When double perovskite Cs2CuSbCl6 is calculated with an independent-particle absorption spectrum (r2SCAN+rVV10, shifted to HSE06's gap), the limiting solar efficiency of a film 100 nm thick is 3.4 %, the birefringence at 589 nm is 0.000, the refractive index at 589 nm is 2.52 and the calculated height of the onset of absorption above the band gap is 1.17 eV.

When WMoF6 in Pmna is calculated with r2SCAN+U, the largest atomic moment is 1.74 μB, the magnetisation is 0.00 T and the lead of parallel spins over the best other order is -35.4 meV per magnetic atom.

When AgP8I in Pm is calculated with DFT-r2SCAN, the volume is 29 Å³/atom.

When Sc3Hg3CN in P3m1 is calculated with r2SCAN+rVV10, the width of the hyperbolic range of photon energy is 0.28 eV, the chroma C* is 3, the lightness L* is 80, the redness a* is -2, the yellowness b* is -2 and the least plasma energy over polarisations is 1.10 eV.

When a two-dimensional structure of MgSn3O4 in Pmm2 (2 layers) is calculated with SevenNet-l3i5+D3(BJ) (machine-learned potential), the cleavage energy is 0.4 J/m2.

We ran r2SCAN+rVV10 on LiCuO in P4/mmm and found that its bulk modulus is 97 GPa.

We ran DFT-PBE on CuInAl(110) surface in F-43m (6.5 Å film) (remark: doubtful) and found that its density of states within about 0.2 eV of the Fermi level is 0.434 states/eV per atom.

When Sr3Ir2O9 in R-3m is calculated with DFT-r2SCAN, the magnetic moment is 0.0 μB/atom.

When Ba2LuBiO6 in C2/m is calculated with DFT-r2SCAN, the formation energy is -2.7 eV/atom.

We ran PBE+D3(BJ) on a sheet of HfSeTe in P3m1 (3 layers) and found that its mean distance to the nearest neighbour is 2.734 Å, its height between the outermost atoms is 16.15 Å and its mean spacing of the layers is 6.388 Å.

We ran DFT-r2SCAN on Mn2GeO6 in P21/c and found that its volume is 9 Å³/atom.

We ran PBE+D3 on N2S6O3 in P1 and found that its density is 2.04 g/cm³.

When Lu2YCu in P4/mmm is calculated with DFT-r2SCAN, the density is 8.25 g/cm³, the energy above competing phases is 64 meV/atom, the cohesive energy is 4.25 eV/atom and the states at Fermi level is 1.06 per eV per atom.

When Hf3WAl2C2 in P3m1 is calculated with PET-MAD-S 1.6 (machine-learned potential), the lowest optical phonon at the zone centre (negative if imaginary) is 58.41 cm⁻¹.

When NdOBr in R-3m is calculated with r2SCAN+rVV10, the density is 5.77 g/cm³ and the energy above competing phases is 73 meV/atom.

When Y3Os8B6 in Fmmm is calculated with DFT-r2SCAN, the volume is 14 Å³/atom.

We ran DFT-HSE06 on half-Heusler LuNiSb in F-43m and found that its calculated band gap is 0.3 eV.

We ran DFT-HSE06 on Li2HfS3 in C2/m and found that its calculated least direct gap is 2.59 eV.

We ran r2SCAN+rVV10 with independent particles and HSE06's gap, at long wavelengths on LiScIn2Br6 in Fm-3m and found that its long-wave birefringence by independent particles is 0.000 and its long-wave refractive index by independent particles is 2.12.

We ran r2SCAN+rVV10 on KBeH3 in Pnma and found that its volume is 13 Å³/atom. In the lab, KBeH3 (P21/c) shows a volume of 16.82 Å³/atom (diffraction).

We ran MACE-MPA-0 (machine-learned potential) on CuRu3 in P-6m2 and found that its lowest optical phonon at the zone centre (negative if imaginary) is 104.6 cm⁻¹.

We ran PET-OMat-S (machine-learned potential) on Mo2IrCu in Pmm2 and found that its lowest optical phonon at the zone centre (negative if imaginary) is 103.3 cm⁻¹.

We ran DFT-PBEsol on Cs3RbI4 in Pm-3m and found that its transverse speed of sound in a polycrystal is 1.108 km/s and its elastic Debye temperature is 97.34 K.

We ran DFT-PBEsol on Ge2Si in I41/amd (+3% biaxial strain in the (001) plane) and found that its strain normal to the (001) plane is -2.430 %.